First-principles data

## a-Hf12.5Al25O62.5, N_i defect, arithmetic mean over sites
HSE06 results
remark: this method failed its lab check; a learned potential made the glass
(3-/2-) CTL above the VBM: 2.86 eV
(3-/2-) CTL below the CBM: 2.87 eV
(1-/1+) CTL above the VBM: 2.17 eV
(1-/1+) CTL below the CBM: 3.56 eV
(3-/1-) CTL above the VBM: 3.23 eV
(3-/1-) CTL below the CBM: 2.50 eV

## orthorhombic Ca3RhAs2 (Pnma)
r2SCAN results
electronic DOS at the Fermi energy: 0.32 per eV per atom

## Nb2CS2 contact to ML HfS2
r²SCAN+rVV10 results
unrelaxed separation energy per unit area: 0.273 J/m2
interlayer distance: 3.28 Å
contact work function: 5.70 eV
sheet-induced vacuum level shift: -0.0233 eV

## tetragonal W2RhPt (P4/mmm)
r2SCAN results
EFG asymmetry parameter η at the W site: 0.08
EFG tensor eigenvalue V_zz for Rh: -4.87 ×10²¹ V/m²
EFG asymmetry parameter η at the Rh site: 0.00

## monoclinic HfSi2O6 (C2/c), holes
HSE06+SOC results
maximum power factor divided by relaxation time at room temperature: 12 ×10¹⁰ W/(m K² s)
maximum power factor divided by relaxation time at 600 K: 22 ×10¹⁰ W/(m K² s)
maximum power factor divided by relaxation time at 900 K: 24 ×10¹⁰ W/(m K² s)

## monoclinic CaAlSiO4F (C2/c), S_F defect
r²SCAN with HSE06 band edges results
remark: further charges may be stable
ZPL of the conduction-band-to-defect transition (initial charge state 0): 4.36 eV
structural relaxation energy after a defect of charge 0 captures an electron: 1.61 eV
mean phonon energy ħω for electron capture at q = 0: 61 meV
emission peak energy for radiative electron capture in charge state 0: 2.75 eV
full width at half maximum of the emission band at room temperature for electron capture at charge 0: 0.81 eV

## tetragonal magnesium boron nitride (P4/mmm)
PBEsol results
onset energy of strong light absorption (abs. coeff. 10/μm): 3.280 eV
power reflection coefficient at 589 nm: 16.04 %
index of refraction at 589 nm: 2.329
k (589 nm): 0.114
index of refraction at 193 nm: 2.411
k (193 nm): 1.024

## Cd4HgSe2Te3 (Cm), As substituting for Te (site 2 of 3), 1 in 9
r²SCAN+D3(BJ)-ATM results
substitution energy E_sub: 1.1 eV

## cubic calcium phosphide (Ia-3), absolute temperature 600 K
r²SCAN+rVV10 results
lattice thermal conductivity: 2.4 W/mK
isotopically pure lattice thermal conductivity: 2.5 W/mK
lattice thermal conductivity at a grain size of 100 nm: 1.9 W/mK
lattice thermal diffusivity α_L: 1.8 mm²/s
isochoric volumetric heat capacity: 1.36 MJ/(m³ K)
heat-capacity-weighted mean anharmonic linewidth relative to frequency (%): 2.2

## eta-AuSn4 (Ccce)
r²SCAN+rVV10 results
volume: 25 Å^3/atom
lab value: AuSn4 (Aea2): volume = 24.84 Å³/atom (diffraction)

## KSr3PtO6 (R-3c)
r2SCAN results
magnitude of e²qQ/h at the Sr site: 65.6 MHz
Sr NQR frequency ν_NQR (highest line): 10.9 MHz
EFG tensor eigenvalue V_zz for O: 11.9 ×10²¹ V/m²
EFG asymmetry parameter η at the O site: 0.21
magnitude of e²qQ/h at the O site: 7.38 MHz
O NQR frequency ν_NQR (highest line): 2.20 MHz

## monoclinic NaPbB5O9 (P2_1/c)
r2SCAN results
EFG tensor eigenvalue V_zz for Na: 0.99 ×10²¹ V/m²
EFG asymmetry parameter η at the Na site: 0.68
magnitude of e²qQ/h at the Na site: 2.50 MHz
Na NQR frequency ν_NQR (highest line): 1.34 MHz
EFG tensor eigenvalue V_zz for Pb: -35.9 ×10²¹ V/m²
EFG asymmetry parameter η at the Pb site: 0.54

## GaGeTe (R-3m)
r²SCAN+rVV10 results
magnitude of e²qQ/h at the Ge site: 12.8 MHz
Ge NQR frequency ν_NQR (highest line): 2.14 MHz
EFG tensor eigenvalue V_zz for Te: -17.2 ×10²¹ V/m²
EFG asymmetry parameter η at the Te site: 0.00

## monoclinic hexatitanic acid (C2/m), absolute temperature 300 K
r2SCAN results
median phonon group velocity (heat-carrying modes, κ_max direction): 2.9 km s⁻¹
median lifetime of the phonons responsible for heat conduction along the easiest heat-flow direction: 6.3 ps

## orthorhombic strontium diphosphate (Pnma), electrons
HSE06+SOC results
maximum power factor divided by relaxation time at room temperature: 2.9 ×10¹⁰ W/(m K² s)
maximum power factor divided by relaxation time at 600 K: 8.4 ×10¹⁰ W/(m K² s)
maximum power factor divided by relaxation time at 900 K: 15 ×10¹⁰ W/(m K² s)

## monoclinic C8H8N4O2S (Cc)
r²SCAN+rVV10 results
shortest H–N bond length: 1.05 Å
shortest C–H bond length: 1.08 Å
shortest N–N distance: 1.29 Å
shortest C–N bond length: 1.33 Å
shortest C–C distance: 1.39 Å
shortest O–S bond length: 1.45 Å